{"compound": "Nb3B4", "space_group": "Immm", "method": "DFT (r2SCAN)", "volume [Å³/atom]": 10.5, "lab value": "volume 10.97 Å³/atom (diffraction)"}
{"compound": "AlNbCN", "space_group": "P-6m2", "method": "vdW-DF3-opt2", "volume [Å³/atom]": 10.0}
{"compound": "K2ZnGeS4", "space_group": "I-4", "method": "r2SCAN+rVV10", "volume [Å³/atom]": 24.5}
{"compound": "Cd2Si2As3N", "space_group": "C2", "method": "DFT (r2SCAN)", "volume [Å³/atom]": 20.3}
{"compound": "C10H10Br2CdN6O2", "space_group": "P-1", "method": "rVV10", "volume [Å³/atom]": 11.3}
{"compound": "NbV2C2", "space_group": "R-3m", "method": "r2SCAN-L", "volume [Å³/atom]": 11.2}
{"compound": "La3BiS2", "space_group": "P-3m1", "method": "r2SCAN+rVV10", "volume [Å³/atom]": 28.6}
{"compound": "Ta7Pd", "space_group": "Pm-3", "method": "OFR2", "volume [Å³/atom]": 17.6}
{"compound": "LiPu4O12", "space_group": "C2/m", "method": "DFT (r2SCAN)", "volume [Å³/atom]": 15.3}
{"compound": "Nb3Se2", "space_group": "I4/mmm", "method": "r2SCAN+D3(BJ)", "volume [Å³/atom]": 19.2}
{"compound": "Cs2Te", "space_group": "Fm-3m", "method": "r2SCAN+rVV10", "volume [Å³/atom]": 58.0}
{"compound": "KCN", "space_group": "Pmmn", "method": "PET-OMAD-S (machine-learned potential)", "volume [Å³/atom]": 22.1}
{"compound": "Sr2Ir2ZnCd3", "space_group": "Pm", "method": "DFT (r2SCAN)", "volume [Å³/atom]": 24.6}
{"compound": "Pd2Cu2InSn", "space_group": "I4mm", "system": "ε_biax = +1.6% in the (110) plane", "method": "hybrid DFT (HSE06)", "volume [Å³/atom]": 17.1}
{"compound": "C3H12AlN", "space_group": "R3m", "method": "rVV10", "remark": "doubtful: two programs disagree under rVV10", "volume [Å³/atom]": 9.2}
{"compound": "MgCd2Te3", "space_group": "Cmc2_1", "system": "-0.75% uniaxial deformation along [001]", "method": "MACE-MPA-0 (machine-learned potential)", "volume [Å³/atom]": 36.0}
{"compound": "La5Ir19P12", "space_group": "P-62m", "method": "DFT (r2SCAN)", "volume [Å³/atom]": 15.8}
{"compound": "Cs5SnP3", "space_group": "P2_1/c", "method": "DFT (r2SCAN)", "volume [Å³/atom]": 37.9}
{"compound": "VCr7", "space_group": "I4/mmm", "method": "SevenNet-l3i5 (machine-learned potential)", "volume [Å³/atom]": 11.8}
{"compound": "Sb2AsTe", "space_group": "R-3m", "method": "PET-OMat-S (machine-learned potential)", "volume [Å³/atom]": 28.2}
{"compound": "MnF6", "space_group": "P-1", "method": "r2SCAN+U+rVV10", "volume [Å³/atom]": 11.9}
{"compound": "Ta3Sb(PO4)6", "space_group": "R3", "method": "DFT (r2SCAN)", "volume [Å³/atom]": 14.5}
{"compound": "GaAl2As3", "space_group": "I-4m2", "system": "ε_biax = -1.2% in the (110) plane", "method": "DFT (PBEsol)", "volume [Å³/atom]": 22.6}
{"compound": "Hg2Cd4S3Se3", "space_group": "P3m1", "system": "3 GPa", "method": "MACE-MPA-0 (machine-learned potential)", "volume [Å³/atom]": 26.9}